Crystal	Space group	System	measured	Functional	Remark	Result
orthorhombic Ba5Ti3O11	Amm2	-	-	r²SCAN	-	formation energy from the elements -3.3 eV per atom
monoclinic Li7B4AsO12	P2	-	-	r²SCAN	-	density ρ 3.01 g/cc; ΔE vs. competing phases 120 meV per atom; energy of cohesion 5.32 eV per atom
tetragonal TiCu2Al	P4mm	-	-	PET-OMAD-S (machine-learned potential)	-	lowest ω_opt(Γ) (< 0 if imaginary) 171.2 cm-1
tetragonal Sr2AlTaO6	P4/mmm	-	-	GGA-PBEsol	-	average volume per atom 12 Å^3/atom
rhombohedral Fe4HfN5	R3m	-	-	r²SCAN	-	formation energy from the elements -0.5 eV per atom
CdSnSeTe	P3m1	-	-	GGA-PBEsol	-	average volume per atom 33 Å^3/atom
Al4PAs2Sb	Pmm2	+3% biaxial strain in the (001) plane	-	GW (G0W0@PBE)	-	calculated minimum vertical band gap 1.442 eV
cubic MnO3	Pm-3m	NSP calculation	-	r²SCAN+U	-	density ρ 3.86 g/cc; density of states at the Fermi energy 0.854 per eV per atom
cubic BaSrHfSnO6	F-43m	-	-	r²SCAN	-	CBM effective mass 0.36 m0
rhombohedral KBiS2	R-3m	-	-	revPBE	doubtful	directionally averaged hole effective mass (harmonic mean) 1.715 m0
rhombohedral FeAlF6	R-3	-	-	r²SCAN+U	-	formation energy from the elements -3.2 eV per atom
orthorhombic RbCoO2	Pbca	-	-	r²SCAN+U	-	highest magnetic moment on any atom 2.69 Bohr magnetons; saturation magnetization 0.00 T; E(lowest non-FM order) − E(FM) -249 meV per magnetic atom
SnSSe	C2/m	sheet, 1 layer	-	PBE+D3(BJ)	-	cleavage energy 0.3 J/m^2
L12 LaSn3	Pm-3m	-	-	r²SCAN	-	density of electronic states g(E) within roughly 0.4 eV on either side of the Fermi level 0.527 states/eV per atom
rhombohedral Na3In3Te2Se4	R3m	-	-	r²SCAN	-	formation energy from the elements -0.9 eV per atom
TiN	-	under 5 GPa pressure	-	WC	-	density of electronic states g(E) within roughly 0.2 eV on either side of the Fermi level 0.397 states/eV per atom; average electron speed at the Fermi level 7.394 10⁵ m/s
monoclinic Na2CaSiS4	Pc	-	-	r²SCAN+rVV10	-	density ρ 2.30 g/cc; energy of cohesion 4.16 eV per atom
PtPdNi2Ge4	Pm	-1% uniaxial strain along [001]	-	MACE-MPA-0 (machine-learned potential)	-	ΔE vs. the undeformed cell 0.414 meV per atom; stress along the uniaxial loading direction (positive for tension) -0.868 GPa
BeThF6	I-4	-	-	HSE	-	calculated smallest valence-to-conduction band separation at the same k-point 9.10 eV
tetragonal OsO2	P42/mnm	-	highest zone-centre phonon 725 cm⁻¹ (single crystal, 295 K, Raman)	PET-OMAD-S (machine-learned potential)	without LO-TO splitting	highest phonon wavenumber at q = 0 (without LO–TO splitting) 730 cm-1
rhombohedral ZrBr	R-3m	-	-	r²SCAN+rVV10	-	net magnetic moment μ 0.0 μB/atom
cubic FeN	Pm-3m	-	-	r²SCAN	-	highest magnetic moment on any atom 2.25 Bohr magnetons; saturation magnetization 1.33 T; abs((N_↑ − N_↓)/(N_↑ + N_↓)) at E_F 26 %; E(lowest non-FM order) − E(FM) 68 meV per magnetic atom
defect chalcopyrite ZnGa2Se4	-	-	-	DFT-LDA	-	average volume per atom 23 Å^3/atom
tetragonal Na2Mn2OSe2	I4/mmm	-	-	r²SCAN+rVV10	-	highest magnetic moment on any atom 3.95 Bohr magnetons; saturation magnetization 0.00 T; E(lowest non-FM order) − E(FM) -143 meV per magnetic atom
monoclinic Ca2Pt2Ge	C2/c	-	-	r²SCAN	-	average volume per atom 21 Å^3/atom
trigonal SrZn2N2	P-3m1	-	-	HSE	-	average volume per atom 13 Å^3/atom
B2 AuZn	-	under 20 GPa pressure	-	r²SCAN	without LO-TO splitting	highest phonon wavenumber at q = 0 (without LO–TO splitting) 187 cm-1
rhombohedral ScInO3	R3c	ε_biax = +1.5% in the (10-10) plane	-	TPSS	-	calculated minimum vertical band gap 2.891 eV
CsCl-type RhAl	-	under 1.5 GPa pressure	-	PET-OMAD-S (machine-learned potential)	-	average volume per atom 13 Å^3/atom
Y2Mn2GaSi	P4mm	-	-	GGA-PBE	-	density ρ 5.51 g/cc; ΔE vs. competing phases 80 meV per atom; energy of cohesion 4.33 eV per atom; density of states at the Fermi energy 1.15 per eV per atom
cubic TaNbMo2	Fm-3m	-	-	PET-MAD-S 1.6 (machine-learned potential)	-	formation energy from the elements -0.2 eV per atom
tetragonal Cu3BSe4	I-42m	-	-	HSEsol	-	average volume per atom 18 Å^3/atom